Computed values

Crystal, Space group, System, Functional, Remark, Result, experimental value
TbMgNi2Sb2, R3m, -, r²SCAN, 4f moments left out, net magnetization 0.0 μB per atom, -
Na3Fe2(PO4)3, C2/c, -, r²SCAN+U, -, atomic volume 12 Å^3/atom, volume = 11.75 Å³/atom (diffraction)
CsMg2AuBi2, I4/mmm, -, HSE, -, calculated direct gap E_g^dir 0.97 eV, -
sphalerite zinc selenide, -, biaxially strained by +2.25% in the (001) plane, Stillinger-Weber (force field), -, total energy per atom referenced to zero strain 6.836 meV atom⁻¹; average of the two in-plane principal stresses (tension taken as positive) 2.179 GPa, -
InBP2, P-4m2, -, rSCAN, -, atomic volume 18 Å^3/atom, -
alpha-KHF2, I4/mcm, -, r²SCAN+rVV10, -, ρ 2.51 g/cm³; energy relative to competing phases -47 meV atom⁻¹; cohesive energy of the solid 3.72 eV per atom, density = 2.37 g/cm³
3C-gallium phosphide, -, -, LAK, -, atomic volume 21 Å^3/atom, volume = 20.24 Å³/atom (diffraction)
Li4Mo3O11, C2, -, r²SCAN, -, calculated E_g 4.4 eV, -
LuCCl, C2/m, -, r²SCAN+rVV10, -, net magnetization 0.0 μB per atom, -
cubic aluminum phosphide, -, -, GW (G0W0 from PBE), -, calculated smallest valence-to-conduction band gap at the same k-point 4.215 eV, smallest direct gap = 3.62 eV (experimental value from Madelung's handbook)
NaBaPdH3, P6_3/mmc, -, DD-r²SCANH with spin-orbit coupling, -, "DD-r²SCANH direct–fundamental gap difference E_g,dir − E_g 0.40 eV", -
ordered AlAs0.75P0.25, P-43m, -, r²SCAN, -, CBM effective mass 0.30 m_0, -
KSnP, P6_3/mmc, same cell size and shape as KZnP, PBEsol+D3, -, density of states N(E) averaged over approximately E_F ± 0.2 eV 0.565 states/eV per atom, -
CsScI3, P6_3/mmc, -, r²SCAN, -, enthalpy of formation -1.5 eV per atom, -
LaCd2Ge2, P-3m1, -, GGA-PBEsol, without LO-TO splitting, highest phonon wavenumber at q = 0 (without LO–TO splitting) 178 1/cm, -
NiFe3O5F, Pna2_1, -, r²SCAN+U, -, ρ 5.05 g/cm³; energy relative to competing phases 43 meV atom⁻¹, -
sodium yttrium bromide, P2_1/c, -, r²SCAN+rVV10, -, ρ 3.69 g/cm³; energy relative to competing phases 7 meV atom⁻¹; cohesive energy of the solid 3.59 eV per atom, -
K2PdP2, Cmcm, -, r²SCAN+rVV10, -, highest Γ-point phonon frequency without LO–TO splitting 503 1/cm; ν (strongest Raman line) 249 1/cm; scattering efficiency S of the strongest band at Raman shifts above 50 cm⁻¹ 3071.4 10⁻⁹ per cm and steradian; Raman efficiency summed over all non-longitudinal modes above 50 cm⁻¹ 8040.2 10⁻⁹ per cm and steradian; area of the dominant Raman line normalised to that of the whole spectrum 38 %, -
CeNi2Al4Ge2, P-3m1, -, r²SCAN, the magnetic order is undecided, largest site-resolved magnetic moment 0.99 μ_B; net magnetization 0.00 T; Fermi-level spin polarization magnitude 0.0 %; energy of the lowest non-ferromagnetic order relative to the ferromagnetic state -1 meV per magnetic atom, -
tungsten disulfide, P6_3/mmc, "two-dimensional crystal, 1-layer slab", PBE+D3(BJ), -, cleavage energy 0.6 J/m2, -
Sc7Cl12, R3, -, a test of r²SCAN's magnetic order (no splitting calculated), -, mean AM spin splitting at the HSE06 level 0.000 eV, -
LaNiSn3, Pm-3m, -, r²SCAN, -, net magnetization 0.0 μB per atom, -
rock-salt lead(II) sulfide, -, under an applied pressure of 3 GPa, r²SCAN, -, calculated E_g 0.5 eV, PbS (Fm-3m) at ambient pressure: band gap = 0.41 eV (bulk)
TiSn2Se6, R-3, "sheet, 1 layer", PBE+D3(BJ), -, cleavage energy 0.4 J/m2, -
"720 °C-grown InAs + 47% GaAs alloy (anion share 0.57, Zn dopant at 10^17.98 atoms/cm³)", -, -, VASP (PBEsol with hybrid band edges), -, log10 of the free hole concentration p in cm⁻³ 17.92; acceptor level E_A 0.0190 eV; log₁₀(compensating charge density/cm⁻³) 14.93; base-10 logarithm of the equilibrium solubility in cm⁻³ 20.15; supersaturation Δμ -0.719 eV, -
Mg2Sn3S4Se, Imm2, -, PET-OMat-S (machine-learned potential), -, lowest optical-branch frequency at the BZ center (negative for an imaginary mode) -84.84 1/cm, -
ZrNCl, R-3m, -, PBE+D3(BJ), without LO-TO splitting, highest phonon wavenumber at q = 0 (without LO–TO splitting) 608 1/cm, highest zone-centre phonon = 601 cm⁻¹ (Raman scattering)
ordered Sc0.5In0.5N, P-4m2, biaxially strained by +0.5% in the (001) plane, GGA-PBEsol, -, lattice parameter a 3.511 Å; cell length c 4.798 Å; ρ 5.271 g/cm³; average distance from each atom to its closest neighbor 2.109 Å; minimum distance from N to its nearest neighbors 2.090 Å; distance from N to its farthest first-shell neighbor 2.164 Å, -
LuCuAu2Cl6, P-1, -, r²SCAN, -, atomic volume 26 Å^3/atom, -
Na3MnThCl9, R-3, -, r²SCAN+U+rVV10, -, enthalpy of formation -2.1 eV per atom, -
alpha-beryllium iodide, Ibam, -, PBE+D3(BJ), -, atomic volume 33 Å^3/atom, volume = 34.29 Å³/atom (diffraction)
YBi2S4Br, C2/m, -, HSE, -, calculated direct gap E_g^dir 2.45 eV, -